Simulation summary

| compound | space group | case | functional | remark | result | measured |
|---|---|---|---|---|---|---|
| Zn2Au2ZrSc | P-3m1 | - | r2SCAN | - | unscreened free-carrier plasma energy ħω_p 4.78 eV; lowest unscreened intraband plasma energy over electric-field directions 4.26 eV; energy of the lowest-lying plasmon 12.74 eV; quasi-static Q_LSPR (−ε1/ε2) at 633 nm 0.07; solar absorptance αs (opaque) 41 %; T_lum (film thickness 10 nm) 27 % | - |
| gadolinium metaborate | C2/m | - | r2SCAN | - | maximum local magnetic moment 6.87 μ_B; μ_0M_s 0.00 T; energetic preference for ferromagnetism over the lowest-lying alternative ordering -1 meV per magnetic atom | - |
| Cs3AsCl6 | P2_1/c | - | r²SCAN+rVV10 | - | electron effective mass along [010] 1.2 mₑ; electron effective mass along a 1.5 mₑ; conduction-band effective mass normal to the (001) plane 5.9 mₑ | - |
| lanthanum lutetium oxide | P2/c | 2/2 superlattice | MACE-MPA-0 (machine-learned potential) | - | cell volume per atom 14.6 Å3/atom | - |
| Mg3Rh2Zn | Cmmm | - | r2SCAN | - | CIELAB lightness 81; CIE a* 2; CIE b* 8; CIE 1976 a,b chroma 8 | - |
| CuSi2P3 | Imm2 | at 600 K | r2SCAN | - | a-axis lattice thermal conductivity of a single 100 nm grain 8.8 W/m·K; grain-interior phonon thermal conductivity parallel to b at 100 nm grain size 4.7 W/m·K; lattice thermal conductivity along the c axis within a single 100 nm grain 4.6 W/m·K | - |
| (10-11)-oriented SrNaP surface | P-62m | - | r2SCAN | may be polar | surface energy γ 0.72 J/m2 | - |
| wurtzite boron monophosphide | P6_3mc | uniaxially strained by -3.6% along [0001] | MACE-MPA-0 (machine-learned potential) | - | cell volume per atom 11.5 Å3/atom | unstrained BP (F-43m): volume = 11.68 Å³/atom (diffraction) |
| RhMgCa | P-62m | - | r2SCAN | - | interband imaginary permittivity ε″ at 0.5 eV 64; interband imaginary permittivity ε″ at 0.75 eV 55; interband imaginary permittivity ε″ at 1 eV 36; interband imaginary permittivity ε″ at 1.25 eV 37; interband imaginary permittivity ε″ at 1.5 eV 27; interband imaginary permittivity ε″ at 2 eV 14 | - |
| In2SeS2 | P-3m1 | holes | r²SCAN with spin–orbit coupling | The undoped crystal's own electrons and holes change the coefficient by 10 μV/K or more up to 10¹⁸ per cm³ at 600 K and up to 10²⁰ at 900 K, and the second set's often at heavier doping and lower temperature too. Those values, of which some even have their sign reversed, hang on the gap, and on giving electrons and holes the same relaxation time. r2SCAN usually makes a gap too narrow. HSE06 gives these bands a gap of 1.02 eV | peak relaxation-time-normalized power factor at room temperature 33 ×10¹⁰ W/(m K² s); peak relaxation-time-normalized power factor at 600 K 74 ×10¹⁰ W/(m K² s); peak relaxation-time-normalized power factor at 900 K 110 ×10¹⁰ W/(m K² s) | - |
| V6Mo5Si | Immm | - | r2SCAN | - | elastic modulus c11 334 GPa; elastic modulus c12 161 GPa; elastic modulus c13 195 GPa; elastic modulus c22 378 GPa; elastic modulus c23 155 GPa; elastic modulus c33 336 GPa | - |
| MoW2ZrSi8 | Pmmm | - | PBEsol | - | elastic-constant Debye temperature TD 624.5 K | - |
| iron(II) metasilicate | C2/c | - | r²SCAN+U | - | formation energy from the elements -2.48 eV per atom | FeSiO3 (ferrosilite, Pbca): formation enthalpy = -1195.2 kJ/mol (298.15 K) |
| AuAgLa2 | P2_1/m | - | r2SCAN | - | CIELAB lightness 81; CIE a* -1; CIE b* 12; CIE 1976 a,b chroma 12 | - |
| Zr3Ir2PtZn3 | P-62m | - | r2SCAN | - | zz component of the Zr electric-field-gradient tensor in its principal axis system 4.45 ×10²¹ V/m²; electric field gradient asymmetry η at the zirconium nucleus 0.45; magnitude of the Zr quadrupole coupling constant 18.9 MHz; highest nuclear quadrupole resonance frequency of zirconium 5.47 MHz; zz component of the Zn electric-field-gradient tensor in its principal axis system 1.67 ×10²¹ V/m²; electric field gradient asymmetry η at the zinc nucleus 0.16 | - |
| Ti2CrSe4 | C2/m | - | r²SCAN with spin–orbit coupling | - | spin-only magnetisation 0.49 T | - |
| Zn8La2Ca | Immm | - | r2SCAN | - | magnitude of the La quadrupole coupling constant 30.6 MHz; highest nuclear quadrupole resonance frequency of lanthanum 6.11 MHz | - |
| KP2HS6 | C2/c | - | r²SCAN+rVV10 | - | valence-band separation Ev1 − Ev2 0.06 eV | - |
| GaTa2C MAX phase | - | for T = 300 K | r2SCAN | - | cubic anharmonic force as a percentage of the harmonic force at classical thermal displacements 13; 4ph percentage of the scattering rate of heat-carrying modes 8; tunnelling contribution as a percentage of thermal conductivity 1 | - |
| Nb2CoB2 | Immm | - | r2SCAN | - | formation energy from the elements -0.64 eV per atom | - |
| Ni5GeSb | P4/mmm | - | r2SCAN | - | average Bader volume of Ni 11.6 Å^3; average Bader volume of Ge 12.5 Å^3; average Bader volume of Sb 20.0 Å^3 | - |
| CrGaZnO4 | Imma | for T = 300 K | r²SCAN+U | - | cubic anharmonic force as a percentage of the harmonic force at classical thermal displacements 15; 4ph percentage of the scattering rate of heat-carrying modes 3; tunnelling contribution as a percentage of thermal conductivity 1 | - |
| Bi2GeTe4 | R-3m | - | HSE06 | - | calculated monolayer bandgap Eg 1.42 eV | - |
| Ir2RuYB | P4/mmm | - | r2SCAN | - | elastic modulus c11 483 GPa; elastic modulus c12 112 GPa; elastic modulus c13 110 GPa; elastic modulus c33 437 GPa; elastic modulus c44 113 GPa; elastic modulus c66 109 GPa | - |
| niobium oxide trifluoride | Cmcm | Mo-for-Nb substitution (MoNb) | HSE06 | further charges may be stable | E(+/0) - E_VBM 3.30 eV; E_CBM - E(+/0) 0.74 eV | - |
| ZnCd2Se2S | Cmc2_1 | F-for-S substitution (FS) | r²SCAN+rVV10 with HSE06 band edges | - | E(+/-) - E_VBM 1.76 eV; E_CBM - E(+/-) 0.27 eV | - |
| wurtz-stannite GaCd2AgS4 | - | for T = 300 K | r2SCAN | - | lattice thermal conductivity κL 1.8 W/m·K; lattice thermal conductivity κl in the absence of isotopic disorder 1.9 W/m·K; lattice thermal conductivity at a grain size of 100 nm 1.1 W/m·K; phonon thermal diffusivity 1.1 mm²/s; CV per unit volume 1.62 MJ/(m³ K); anharmonic phonon linewidth as a percentage of phonon frequency (weighted by heat capacity) 2.2 | - |
| ZrSiSb | P4/nmm | - | r2SCAN | - | cell volume per atom 20.4 Å3/atom | - |
| Au5Cs8H | I-4 | - | r2SCAN | - | Drude plasma frequency 1.15 eV; RMS Fermi velocity 1.49 ×10⁵ m/s; λ × ρ0 60.9 ×10⁻¹⁶ Ω m²; smallest principal plasma frequency 1.01 eV; ωp,max 1.21 eV; ρλ along the most favorable axis 55.7 ×10⁻¹⁶ Ω m² | - |
| In2CaSb | P4/mmm | - | r²SCAN+rVV10 | - | resistivity × MFP, worst axis 14.7 ×10⁻¹⁶ Ω m² | - |
| IrO2/GaN (0001) interface | - | - | r²SCAN with HSE06 band edges | this method failed its lab check | Schottky barrier height for electrons 2.79 eV; Schottky barrier height for holes 0.37 eV | - |
| Rh2Ba3H12 | P-3m1 | - | HSE06 | - | calculated minimum direct band gap 4.31 eV; calculated electronic band gap Eg with SOC included 4.04 eV | - |